{"compound": "CsP2N3F2", "space_group": "Fdd2", "system": "temperature: 300", "method": "Boltzmann equation in PET-MAD, on a structure that the potential relaxed and DFT didn't", "wave-like tunneling fraction of κ_L at 300 K from the Boltzmann transport equation with a machine learning potential [%]": 13, "relative contribution of four-phonon processes to the scattering of heat-carrying modes at 300 K, from the Boltzmann transport equation with a machine-learned potential [%]": 10, "phonon mean free path at 50% cumulative lattice thermal conductivity at 300 K (BTE, machine-learning potential) [nm]": 4.9}
{"compound": "LuAlN2", "space_group": "P3m1", "method": "r2SCAN+rVV10", "density ρ [g cm⁻³]": 7.78, "cohesive energy [eV/atom]": 6.12}
{"compound": "Nb4NiSi", "space_group": "P4/mcc", "method": "r2SCAN", "magnetic moment per atom [μB/atom]": 0.00}
{"compound": "Ni8VS8", "space_group": "Fm-3m", "system": "double counting: fixed, kelvin: 600", "method": "PBEsol+DMFT at 600 K with a fixed double counting, paramagnetic", "band gap of the paramagnetic state from DMFT [eV]": 0.0, "m*/m_DFT from DMFT": 1.4, "Sommerfeld coefficient γ per formula unit from DMFT [mJ/(mol K²)]": 15.0, "largest long-lived local moment along one axis in paramagnetic DMFT [Bohr magnetons]": 0.6, "largest instantaneous local magnetic moment along one axis from DMFT [Bohr magnetons]": 2.04}
{"compound": "β-tin", "space_group": "I41/amd", "system": "+2% biaxial strain in the (001) plane, other dimensions held", "method": "r2SCAN", "in-plane ρλ product [10⁻¹⁶ Ω m²]": 8.253, "c-axis resistivity scaling figure of merit (ρ_0λ) [10⁻¹⁶ Ω m²]": 9.933, "mean in-plane stress σ_∥ (positive = tensile) [GPa]": 2.414}
{"compound": "Ti2CuAl", "space_group": "P4/mmm", "method": "PET-OMAD-S (machine-learned potential)", "K_0 [GPa]": 117}
{"compound": "Na3TcO2N2", "space_group": "Fmm2", "method": "r2SCAN+rVV10", "magnetic moment per atom [μB/atom]": 0.00}
{"compound": "wurtzite silicon carbide(11-20) surface", "system": "6.2 Å film, hydrogen-capped", "method": "PBE", "CBM depth below vacuum [eV]": 1.85}
{"compound": "NaTaN2", "space_group": "R-3m", "method": "PBEsol", "lowest ω_opt(Γ) (< 0 if imaginary) [cm⁻¹]": 59.56}
{"compound": "CrB-type LaGa", "method": "r2SCAN+rVV10", "density ρ [g cm⁻³]": 6.29, "E_compound − E_competing phases [meV/atom]": -7, "cohesive energy [eV/atom]": 4.32, "total density of states (TDOS) at E_F [per eV per atom]": 0.67}
{"compound": "AlBP2", "space_group": "P3m1", "method": "WC", "CBM effective mass [mₑ]": 0.28}
{"compound": "perovskite MnVO3", "space_group": "Pnma", "system": "double counting: following, kelvin: 600", "method": "PBEsol+DMFT at 600 K", "magnetic-ion character at the poorer band edge in DMFT, set to 0 if gapless or if a wide band determines the gap [%]": 0.0}
{"compound": "ScFeP", "space_group": "Pnma", "method": "r2SCAN", "current spin polarization along the optimal direction [%]": 0.0, "largest altermagnetic band splitting [eV]": 0.00, "average AM spin splitting [eV]": 0.000, "altermagnetic (AM) stabilisation energy ΔE = min(E_non-AM) − min(E_AM) [meV per magnetic atom]": -48.0}
{"compound": "cubic SZO", "method": "PET-MAD-S 1.6 (machine-learned potential)", "lowest ω_opt(Γ) (< 0 if imaginary) [cm⁻¹]": -72.11}
{"compound": "lithium hydroxide", "space_group": "P4/nmm", "system": "2D sheet, 5 layers", "method": "r2SCAN+D3(BJ)", "cleavage energy E_cl [J/m^2]": 0.47}
{"compound": "potassium hexachloroplumbate", "space_group": "P21/c", "method": "r2SCAN", "density ρ [g cm⁻³]": 3.09, "E_compound − E_competing phases [meV/atom]": -40, "cohesive energy [eV/atom]": 2.90}
{"compound": "Hg2ZnTe2Cl2", "space_group": "I212121", "method": "PBE", "formation enthalpy [eV/atom]": -0.56}
{"compound": "L10 AuCu", "observed": "formation enthalpy = -18 kJ/mol (at 320 K, by liquid tin solution calorimetry)", "method": "r2SCAN", "formation enthalpy [eV/atom]": -0.06}
{"compound": "CeU4N5", "space_group": "R-3m", "method": "r2SCAN", "density ρ [g cm⁻³]": 12.87, "E_compound − E_competing phases [meV/atom]": 4, "cohesive energy [eV/atom]": 6.53, "total density of states (TDOS) at E_F [per eV per atom]": 0.70}
{"compound": "Rb3CrI5Cl", "space_group": "Amm2", "method": "r2SCAN with spin-orbit coupling, self-consistent", "magnetic anisotropy energy density K calculated self-consistently with r²SCAN [MJ/m³]": 0.42, "magnetocrystalline anisotropy energy (MAE) per magnetic atom from self-consistent r²SCAN calculations [meV]": 1.159}
{"compound": "GaS", "space_group": "P-6m2", "system": "sheet, 2 layers", "method": "PET-MAD-S 1.6+D3(BJ) (machine-learned potential)", "cleavage energy E_cl [J/m^2]": 0.31}
{"compound": "Ge2H3ICl2", "space_group": "P1", "method": "rev-vdW-DF2", "density ρ [g cm⁻³]": 3.14, "E_compound − E_competing phases [meV/atom]": 109}
{"compound": "Rb2AgVSe4", "space_group": "Fddd", "system": "no spin", "method": "r2SCAN+rVV10", "density ρ [g cm⁻³]": 4.45, "cohesive energy [eV/atom]": 3.58}
{"compound": "IrAsSe", "space_group": "P213", "method": "r2SCAN+rVV10", "formation enthalpy [eV/atom]": -0.62}